{"compound": "AlCsH₄", "space_group": "I4₁/amd, no. 141", "method": "the Bethe-Salpeter equation (on r2SCAN's bands)", "BSE binding energy of the lowest singlet exciton [eV]": 1.051, "energy separation from S_1 to the first bright excitonic state [meV]": 225, "E(first non-dark singlet) − E(S_1) [meV]": 225, "total oscillator strength of the lowest bright exciton [per nm³]": 1.70, "oscillator strength of the first bright exciton along its strongest polarization direction [per nm³]": 2.6, "singlet–triplet exchange splitting of the lowest exciton [meV]": 370.9}
{"compound": "AlIn₃N₇Sc₃", "space_group": "Cm, no. 8", "system": "neutral V_Sc defect (site 2 of 3), 28-atom supercell", "method": "LDA", "remark": "doubtful: the moment doesn't fit the electron count, so bands are partly filled on this k-mesh", "total magnetization of the cell [μ_B]": 0.605, "maximum site-projected spin moment [μ_B]": 0.191}
{"compound": "H₇MnPa", "space_group": "Amm2, no. 38", "method": "the learned potential PET-OMATPES, at its own relaxed structure and not DFT's", "mean atomic volume of the MLFF-optimized structure [Å3/atom]": 7.15, "MLIP formation energy (MLIP-relaxed structures) [eV atom⁻¹]": -0.171, "MLIP energy above competing phases (MLIP-relaxed structures) [meV per atom]": 79}
{"compound": "Ba₃N₃O₂Re", "space_group": "C2/m, no. 12", "method": "r²SCAN", "magnetization M [μB per atom]": 0.00}
{"compound": "RhTa₃", "space_group": "Pm3̄m, no. 221", "method": "GGA-PBE", "atomic volume [Å3/atom]": 17.3}
{"compound": "InP", "system": "-1.5% strain applied along the [111] axis", "method": "PBE+D3(BJ)", "atomic volume [Å3/atom]": 25.3, "experiment": "unstrained InP (F-43m): volume = 25.03 Å³/atom (diffraction)"}
{"compound": "α-ThSi2-type LaSi₂", "space_group": "I4₁/amd, no. 141", "method": "r²SCAN", "theoretical density [g/cm3]": 4.93, "Fermi-level density of states [per eV per atom]": 0.42, "experiment": "density = 5 g/cm³ (tetragonal, ThSi2 type)"}
{"compound": "CaAl2Si2", "space_group": "P-3m1", "method": "GGA-PBE", "magnetization M [μB per atom]": 0.00}
{"compound": "GaSb", "system": "pressure: 4 GPa", "method": "GGA-PBEsol", "atomic volume [Å3/atom]": 26.7}
{"compound": "GeHfTe", "space_group": "P4/nmm, no. 129", "method": "r2SCAN+rVV10", "theoretical density [g/cm3]": 9.90, "decomposition energy ΔE_d (compound minus competing phases) [meV per atom]": 18, "atomisation energy per atom [eV atom⁻¹]": 5.19, "Fermi-level density of states [per eV per atom]": 0.12, "experiment": "density = 9.88 g/cm³ (tetragonal, X-ray density)"}
{"compound": "antifluorite Na₂Se", "space_group": "Fm3̄m, no. 225", "system": "pressure: 2 GPa", "method": "GGA-PBE", "hole eff. mass (directional harmonic avg.) [m_e]": 0.763}
{"compound": "Mo₃Sc₂Si", "space_group": "P6₃/mmc, no. 194", "method": "GGA-PBE", "theoretical density [g/cm3]": 6.42, "decomposition energy ΔE_d (compound minus competing phases) [meV per atom]": 95, "atomisation energy per atom [eV atom⁻¹]": 5.54, "Fermi-level density of states [per eV per atom]": 1.00}
{"compound": "Cu₂FeNa₃O₆", "space_group": "C2/m, no. 12", "method": "G₀W₀@HSE06", "spin-conserving E_g^dir (G0W0/HSE06) [eV]": 3.03, "bandgap from single-shot GW on top of HSE06 [eV]": 2.55, "valence band edge spin splitting (HSE06+G0W0) [eV]": 0.43}
{"compound": "V2WCN2", "space_group": "P3m1", "method": "r²SCAN", "atomic volume [Å3/atom]": 9.2}
{"compound": "PdSe₄Te", "space_group": "P1̄, no. 2", "method": "r2SCAN+rVV10", "magnetization M [μB per atom]": 0.00}
{"compound": "NaO₆TaW", "space_group": "P3, no. 143", "system": "spin-restricted", "method": "r²SCAN", "theoretical density [g/cm3]": 6.74, "atomisation energy per atom [eV atom⁻¹]": 6.37}